Compound & Symmetry & Case & Theory & Remark & Result & experimental value \\
\hline
BaZn2Sn2O7 & I4/mmm & - & r2SCAN meta-GGA & - & average net Bader charge per Ba atom 1.59 e; average net Bader charge per Zn atom 1.35 e; average net Bader charge per Sn atom 2.59 e; average net Bader charge per O atom -1.35 e & - \\
YTlSe2 & P63/mmc & - & WC & - & average electron effective mass 0.39 m₀ & - \\
Cu0.875Ag0.125InSe2 & No. 122 & random alloy & r2SCAN+rVV10 & - & mixing energy 2.8 meV per atom; regular-solution interaction parameter 0.101 eV per shared site; mass density 5.77 g/cc; excess volume over the linear Vegard interpolation between end members -0.1 % & - \\
SrSnSe2 & No. 14 & - & r2SCAN+rVV10 & - & effective mass of holes at 2° to the c-axis 0.24 m₀; m*h,b 0.29 m₀; hole effective mass at 2° from the normal to the bc plane 0.32 m₀ & - \\
KNa2VO4 & No. 121 & at p = 5 GPa & DFT (PBEsol) & without LO-TO splitting & highest phonon wavenumber at q = 0 (without LO–TO splitting) 834 cm⁻¹ & - \\
C28H26Si2 & No. 2 & - & r2SCAN+rVV10 & - & average volume per atom 10 A^3/atom & volume 11.02 Å³/atom (296 K, diffraction) \\
Ra2SrBi2 & No. 36 & - & r2SCAN+rVV10 & - & average net Bader charge per Ra atom 1.29 e; average net Bader charge per Sr atom 1.31 e; average net Bader charge per Bi atom -1.94 e & - \\
Hf2Nb3V3S12 & No. 1 & - & MACE-MPA-0 (machine-learned potential) & - & formation energy -1.0 eV per atom & - \\
ZrSnSe2S2 & Pmn21 & - & r2SCAN+rVV10 & - & c-axis hole effective mass 0.38 m₀; hole effective mass along a 2.5 m₀; m*h,b 3.9 m₀ & - \\
Ca3Ni7Si2 & No. 166 & - & r2SCAN meta-GGA & metallic, and in good metals electrons carry most of the heat & B/G ratio 2.10; speed of sound (longitudinal) 5.63 km s⁻¹; transverse speed of sound 3.04 km s⁻¹; vm 3.39 km s⁻¹; Debye temperature TD 413 K; κ_min 1.1 W/m·K & - \\
Cs3BP2 & No. 15 & holes & r2SCAN + spin-orbit coupling & - & Seebeck coefficient S at T = 600 K and doping concentration 1e+18 cm⁻³ 788 μV/K; Seebeck coefficient S at T = 600 K and doping concentration 1e+19 cm⁻³ 590 μV/K; Seebeck coefficient S at T = 600 K and doping concentration 1e+20 cm⁻³ 392 μV/K; Seebeck coefficient S at T = 600 K and doping concentration 1e+21 cm⁻³ 194 μV/K & - \\
Hf2ZrPd9 & No. 123 & neutral hydrogen in an interstitial position (H_i), 24-atom supercell, elemental reference states & PET-OMat-S (machine-learned potential) & - & formation enthalpy 0.6 eV & - \\